Computed values

| Crystal | Symmetry | Method | Remark | Result | measured |
|---|---|---|---|---|---|
| full-Heusler Pd₂LiGe | - | AM05 | - | longitudinal speed of sound 4.57 km/s; transverse speed of sound 1.96 km/s; Debye temperature 259 K | Debye temperature = 244 K (from the heat capacity's T³ term, on a polycrystal) |
| alpha-Bi₂Se₃ | - | rev-vdW-DF2 | - | longitudinal speed of sound 2.91 km/s; transverse speed of sound 1.69 km/s; Debye temperature 176 K | Debye temperature = 182 K (calorimetric, low-temperature specific heat) |
| D88 Zr₅Si₃ | - | LDA | - | longitudinal speed of sound 6.56 km/s; transverse speed of sound 3.84 km/s; Debye temperature 479 K | Debye temperature = 434 K (calorimetric, low-temperature specific heat) |
| Si₂₀.₃K₁₁.₈B₈.₅O₅₉.₃ glass | - | r2SCAN+rVV10 | a learned potential made the glass | longitudinal speed of sound 4.23 km/s; transverse speed of sound 2.40 km/s | - |
| cubic Al₅Er₃O₁₂ | Ia3̄d | optB86b-vdW | - | longitudinal speed of sound 7.19 km/s; transverse speed of sound 4.13 km/s; Debye temperature 619 K | Debye temperature = 630 K |